compound, space group, theory, result, observed
monoclinic CsTaMoO6, Cc, DFT-r2SCAN, calculated direct gap E_g^dir 3.28 eV, -
Cu2SiS3, Imm2, DFT-HSE06, calculated direct gap E_g^dir 1.23 eV; density 3.90 g/cm³; energy above the lowest-energy combination of other phases 14 meV atom⁻¹, "Cu2SiS3 (Cc): band gap = 2.56 eV (powder); Cu2SiS3 (wurtzite, P63mc): density = 3.89 g/cm³ (300 K, high-temperature allotrope)"
Sr2RuH6, Fm-3m, DFT-HSE06, calculated direct gap E_g^dir 3.69 eV, -
orthorhombic K2MgSi2N4, C222, DFT-HSE06, calculated direct gap E_g^dir 4.49 eV; density 2.60 g/cm³, -
trigonal Pb2TeI2, P-3m1, DFT-HSE06, calculated direct gap E_g^dir 1.99 eV, -
orthorhombic Sr2SnO4 (distrontium stannate), Cmce, DFT-HSE06, calculated direct gap E_g^dir 4.73 eV, "optical gap = 4.6 eV (roughly, at an unstated temperature, by optical absorption)"
tetragonal CeThPt2Sn2, P-4m2, DFT-HSE06, calculated direct gap E_g^dir 0.81 eV, -
orthorhombic HfTi2O3N2, Cmcm, DFT-HSE06, calculated direct gap E_g^dir 3.26 eV, -
rhombohedral Po3TeO9, R-3, r2SCAN+rVV10, calculated direct gap E_g^dir 3.06 eV, -
RbNa2AuO2, Pnnm, DFT-HSE06, calculated direct gap E_g^dir 3.48 eV, -
rhombohedral LiSbO3 (lithium metaantimonate), R-3, DFT-r2SCAN, calculated direct gap E_g^dir 3.96 eV, -
triclinic BiAlBr6, P-1, DFT-HSE06, calculated direct gap E_g^dir 3.64 eV, -
ilmenite-type CaPbO3, R-3, r2SCANh, calculated direct gap E_g^dir 3.02 eV; density 6.86 g/cm³; energy above the lowest-energy combination of other phases -20 meV atom⁻¹, -
monoclinic Ag2TeS3, Cc, DFT-HSE06, calculated direct gap E_g^dir 2.27 eV, -
tetragonal Mg(BF4)I, P42/ncm, DFT-r2SCAN, calculated direct gap E_g^dir 4.74 eV, -
trigonal Ca2ScP2F, P-3m1, DFT-r2SCAN, calculated direct gap E_g^dir 1.20 eV, -
monoclinic Li2SiS3, Cc, DFT-r2SCAN, calculated direct gap E_g^dir 3.70 eV, -
CsPO3, Pnma, DFT-HSE06, calculated direct gap E_g^dir 6.89 eV, -
trigonal Ba3SrTa2O9, P-3m1, DFT-HSE06, calculated direct gap E_g^dir 5.12 eV; density 7.16 g/cm³; energy above the lowest-energy combination of other phases 14 meV atom⁻¹, -
cubic PtIn6Ga2O8, Fm-3m, DFT-HSE06, calculated direct gap E_g^dir 1.66 eV, -
monoclinic NaBr2, C2/m, DFT-HSE06, calculated direct gap E_g^dir 3.16 eV, -
hexagonal Ac3AgSnS7, P63, DFT-HSE06, calculated direct gap E_g^dir 1.90 eV; density 5.24 g/cm³; energy above the lowest-energy combination of other phases 151 meV atom⁻¹, -
tetragonal NaLiO6, I-42d, DFT-r2SCAN, calculated direct gap E_g^dir 1.61 eV, -
triclinic CuCdGeSi2As5, P1, DFT-HSE06, calculated direct gap E_g^dir 0.89 eV; density 5.04 g/cm³, -